Benchmark for fcc Cu

### C66
| source | value | notes |
|---|---|---|
| rVV10 | 75.8 GPa | calculated |
| PBE+D3 | 98.8 GPa | calculated |
| DFT-PBE | 79.1 GPa | calculated |
| vdW-DF2 | 48.3 GPa | calculated |
| vdW-DF-cx | 88.9 GPa | calculated |
| DFT (LDA) | 100 GPa | calculated |
| DFT (r2SCAN) | 91.5 GPa | calculated |
| revPBE | 74.4 GPa | calculated |
| DFT-PBEsol | 93.9 GPa | calculated |
| rev-vdW-DF2 | 79.8 GPa | calculated |
| r²SCAN+rVV10 | 96.7 GPa | calculated |
| BEEF-vdW | 70.2 GPa | calculated |
| HSEsol | 90.1 GPa | calculated |
| r²SCAN+D3 | 101 GPa | calculated |
| experiment | 75.2 GPa | single crystal |

### Density
| source | value | notes |
|---|---|---|
| r²SCAN+rVV10 | 9.34 g/cm³ | calculated |
| DFT (r2SCAN) | 9.22 g/cm³ | calculated |
| r²SCAN+D4 | 9.35 g/cm³ | calculated |
| DFT-PBE | 8.799 g/cm³ | calculated |
| DFT (LDA) | 9.688 g/cm³ | calculated |
| DFT-PBEsol | 9.303 g/cm³ | calculated |
| experiment | 8.93 g/cm³ | wire |
| experiment | 8900 kg/m³, or 8.9 g/cm³ | 300 K |
| experiment | 8.96 g/cm³ | cubic, 298 K |
| experiment | 8.89 g/cm³ | rolled |

### C11
| source | value | notes |
|---|---|---|
| SevenNet-0 (machine-learned potential) | 175.8 GPa | calculated |
| DFT-PBEsol | 205.6 GPa | calculated |
| MEAM (force field) | 176.4 GPa | calculated |
| DFT-PBE | 174.6 GPa | calculated |
| PBE+D3 | 210 GPa | calculated |
| MS2 | 210 GPa | calculated |
| TPSS | 201.3 GPa | calculated |
| optB86b-vdW | 187.1 GPa | calculated |
| revPBE | 159.8 GPa | calculated |
| revTPSS | 221.9 GPa | calculated |
| DFT (LDA) | 234.3 GPa | calculated |
| OFR2 | 206 GPa | calculated |
| RPBE | 155.3 GPa | calculated |
| DFT (r2SCAN) | 200.8 GPa | calculated |
| experiment | 170 GPa | single crystal, 300 K, ultrasonic pulse-echo |
| experiment | 171 GPa | single crystal, 298 K |

### Poisson's ratio
| source | value | notes |
|---|---|---|
| vdW-DF3-opt2 | 0.342 | calculated |
| DFT-PBEsol | 0.341 | calculated |
| revPBE+D3 | 0.325 | calculated |
| DFT (LDA) | 0.347 | calculated |
| MEAM (force field) | 0.339 | calculated |
| r²SCAN+D3 | 0.341 | calculated |
| SevenNet-0 (machine-learned potential) | 0.378 | calculated |
| BLYP | 0.356 | calculated |
| optB88-vdW | 0.342 | calculated |
| OFR2 | 0.338 | calculated |
| vdW-DF2 | 0.356 | calculated |
| DFT-PBE | 0.338 | calculated |
| RPBE | 0.333 | calculated |
| DFT (r2SCAN) | 0.342 | calculated |
| experiment | 0.343 | rolled |
| experiment | 0.34 | isotropic |
| experiment | 0.363 | four-point resistance during three-point bending |
| experiment | 0.33 | fcc, polycrystal |

### Transverse speed of sound
| source | value | notes |
|---|---|---|
| DFT-PBE | 2.395 km/s | calculated |
| vdW-DF-cx | 2.684 km/s | calculated |
| revPBE+D3 | 2.73 km/s | calculated |
| r²SCAN+D4 | 2.54 km/s | calculated |
| TPSS | 2.593 km/s | calculated |
| DFT (LDA) | 2.58 km/s | calculated |
| PW91 | 2.362 km/s | calculated |
| PBE+D3(BJ) | 2.569 km/s | calculated |
| GFN1-xTB (tight binding) | 1.54 km/s | calculated |
| r²SCAN+rVV10 | 2.541 km/s | calculated |
| PET-OMat-S (machine-learned potential) | 2.337 km/s | calculated |
| DFT (r2SCAN) | 2.497 km/s | calculated |
| ADP (force field) | 2.315 km/s | calculated |
| DFT-PBEsol | 2.516 km/s | calculated |
| experiment | 2.26 km/s | 293 K, isotropic solid |
| experiment | 2.33 km/s | 293 K, ultrasonic |
| experiment | 2325 m/s, or 2.325 km/s | fcc |

### Cohesive energy
| source | value | notes |
|---|---|---|
| r²SCAN+rVV10 | 4.13 eV/atom | calculated |
| DFT (r2SCAN) | 3.89 eV/atom | calculated |
| DFT-PBE | 3.52 eV/atom | calculated |
| experiment | 3.51 eV per atom | with the zero-point energy taken out |
| experiment | 80.4 kcal/mol, or 3.49 eV per atom | bulk |
| experiment | 3.53 eV per atom | sublimation energy |